compound, space group, theory, remark, bulk over shear modulus, longitudinal sound speed [km/s], transverse sound speed [km/s], mean sound speed [km/s], Debye temperature [K], minimum lattice thermal conductivity [W/(m K)], experiment
rhombohedral SSeTa, R3m, r2SCAN+rVV10, "metallic, and in good metals electrons carry most of the heat", 1.69, 3.41, 1.97, 2.18, 235, 0.54, -
orthorhombic Ca2Se4Si, Pnma, r2SCAN+rVV10, -, 2.39, 4.15, 2.15, 2.40, 236, 0.51, -
Zr2CoP, P21/m, DFT-r2SCAN, "metallic, and in good metals electrons carry most of the heat", 1.72, 6.26, 3.58, 3.98, 463, 1.1, -
orthorhombic Ge2NiSm, Cmcm, DFT-r2SCAN, "metallic, and in good metals electrons carry most of the heat", 2.07, 4.68, 2.54, 2.83, 321, 0.79, -
tetragonal AlS4Y5, I4/m, DFT-r2SCAN, "metallic, and in good metals electrons carry most of the heat", 1.55, 5.85, 3.44, 3.82, 403, 0.89, -
monoclinic Ca2GeIn3Pt2, Cm, DFT-r2SCAN, "metallic, and in good metals electrons carry most of the heat", 2.01, 3.91, 2.14, 2.38, 255, 0.59, -
trigonal BaCrO6Sb, P312, r2SCAN+U, -, 2.53, 5.36, 2.73, 3.05, 371, 1.0, -
rhombohedral Al9S16Zn3, R3m, DFT-r2SCAN, "metallic, and in good metals electrons carry most of the heat", 2.45, 6.82, 3.51, 3.93, 446, 1.1, -
beta-HPd, -, DFT-r2SCAN, "metallic, and in good metals electrons carry most of the heat", 4.95, 4.80, 1.92, 2.17, 315, 1.1, Debye temperature 220 K
orthorhombic Mg2O4Pt, Imma, DFT-r2SCAN, -, 2.48, 6.03, 3.09, 3.46, 462, 1.4, -
trigonal InNi2Te3, P-3m1, r2SCAN+rVV10, "metallic, and in good metals electrons carry most of the heat", 1.97, 3.42, 1.88, 2.09, 221, 0.50, -
double perovskite Ca2NiO6W, -, r2SCAN+U, -, 2.02, 6.63, 3.62, 4.03, 532, 1.5, -
tetragonal Ba3Cl2O5Tb2, I4/mmm, DFT-r2SCAN, -, 2.19, 4.44, 2.37, 2.64, 287, 0.68, -
triclinic AlCu2InS3Se, P1, DFT-r2SCAN, -, 2.52, 5.10, 2.60, 2.91, 317, 0.76, -
monoclinic Cu2In3Sr3, C2/m, DFT-r2SCAN, "metallic, and in good metals electrons carry most of the heat", 2.04, 3.32, 1.81, 2.02, 198, 0.42, -
triclinic Co2Zr13, P-1, DFT-r2SCAN, "metallic, and in good metals electrons carry most of the heat", 3.70, 4.42, 1.97, 2.22, 237, 0.60, -
tetragonal Ga4Ru5Ti, P4/mmm, DFT-r2SCAN, "metallic, and in good metals electrons carry most of the heat", 2.12, 6.04, 3.25, 3.63, 452, 1.2, -
monoclinic Ca2Mg3Si4, C2/m, DFT-r2SCAN, "metallic, and in good metals electrons carry most of the heat", 1.68, 6.74, 3.88, 4.31, 462, 1.0, -
triclinic Fe2Ir6Ru, P-1, DFT-r2SCAN, "metallic, and in good metals electrons carry most of the heat", 1.97, 5.28, 2.91, 3.24, 403, 1.1, -
tetragonal Cu4Ti3, I4/mmm, DFT-r2SCAN, "metallic, and in good metals electrons carry most of the heat", 2.18, 5.91, 3.15, 3.52, 438, 1.2, -
Ta2Fe3Ge, P63/mmc, DFT-r2SCAN, "metallic, and in good metals electrons carry most of the heat", 1.83, 5.21, 2.93, 3.26, 406, 1.1, -
cubic IrRhSi, F-43m, DFT-r2SCAN, "metallic, and in good metals electrons carry most of the heat", 4.23, 5.18, 2.20, 2.48, 303, 0.89, -
monoclinic Cl11Hg5Tl, C2/m, r2SCAN+rVV10, -, 2.15, 2.27, 1.21, 1.36, 135, 0.29, -
tetragonal BaFeLaO4, I4mm, r2SCAN+U, -, 1.88, 5.50, 3.07, 3.41, 417, 1.1, -
C10H4N2S6, P-1, r2SCAN+rVV10, -, 1.65, 3.76, 2.18, 2.42, 300, 0.78, -
orthorhombic CRhZr3, Cmcm, DFT-r2SCAN, "metallic, and in good metals electrons carry most of the heat", 2.71, 5.62, 2.79, 3.13, 360, 0.93, -
HfTi2S, Cmcm, DFT-r2SCAN, "metallic, and in good metals electrons carry most of the heat", 1.71, 5.82, 3.34, 3.71, 437, 1.1, -
La3Ni4Al2, C2/m, DFT-r2SCAN, "metallic, and in good metals electrons carry most of the heat", 3.80, 4.08, 1.80, 2.03, 223, 0.58, -
BiNiV2O8, P-3m1, r2SCAN+U, -, 3.00, 5.40, 2.60, 2.92, 362, 1.0, -
trigonal Ag2Te, P-3m1, r2SCAN+rVV10, -, 4.10, 2.56, 1.10, 1.24, 129, 0.32, "Ag2Te (P21/c): mean speed of sound 1.36 km/s (polycrystal, 98% dense, average of measured longitudinal and transverse speeds); Ag2Te (α, monoclinic, P21/c): Debye temperature 150 K (80 K)"
rhombohedral AgPt2Sr4, R-3m, DFT-r2SCAN, "metallic, and in good metals electrons carry most of the heat", 2.51, 2.98, 1.52, 1.70, 165, 0.35, -
hexagonal As3Ba7, P6_3mc, r2SCAN+rVV10, "metallic, and in good metals electrons carry most of the heat", 1.71, 2.76, 1.58, 1.76, 150, 0.27, -